Simulation summary

According to HSEsol, a slab cut parallel to the (11-20) plane of BeRb4P2 (thickness ≈ 9 Å, indices referred to the ordered cell, Cd substituted for the outermost Be) has a calculated band gap Eg of 0.87 eV. At the r2SCAN level, V2Hf6Ge [No. 187] shows a calculated band gap Eg of 0.00 eV. At the r2SCANh level, MoBe3N4 [No. 31] shows a calculated band gap Eg of 3.55 eV. At the PBEsol level, the Co2Fe7(10-10) surface [No. 164] (film thickness 3.4 Å) shows a calculated band gap Eg of 0.00 eV. Experimentally, Ga2CdO4 (Fd-3m) at ambient pressure has a band gap of 3.5 eV (powder, diffuse reflectance). According to evGW@r2SCAN, spinel Ga2CdO4 (under an applied pressure of 4 GPa) has a calculated band gap Eg of 4.14 eV. At the HSE06 level, Mg2Sr2Sb3 [No. 12] shows a calculated band gap Eg of 0.78 eV. At the LDA level, Al2Te2BrI [No. 1] shows a calculated band gap Eg of 1.77 eV. At the PBEsol level, ordered Sc0.5In0.5N [No. 156] ([0001] axis strained by -3.6%, remaining dimensions unchanged) shows a calculated band gap Eg of 0.84 eV. According to HSE06, CuTiHf [No. 123] has a calculated band gap Eg of 0.00 eV. In experiments on PtS (P42/mmc), the band gap is 1.4 eV (powder, diffuse reflectance). According to HSE06, tetragonal PtS has a calculated band gap Eg of 1.66 eV. At the DD-RSH-CAM+SOC level, Pt2HfS3Se3 [No. 156] shows a calculated band gap Eg of 0.56 eV. At the HSE12s level, AlGa5N3As3 [No. 156] shows a calculated band gap Eg of 0.00 eV. At the HSE06+D3 level, In4CaSrSb2As2 [No. 11] shows a calculated band gap Eg of 0.17 eV. According to HSE06, ZnZrNb2O8 [P2] has a calculated band gap Eg of 4.86 eV. At the HSE06 level, Ta6Bi6SrBa2O27 [No. 71] shows a calculated band gap Eg of 3.58 eV. At the HSE06 level, Nb2RuZn [P4/mmm] shows a calculated band gap Eg of 0.00 eV.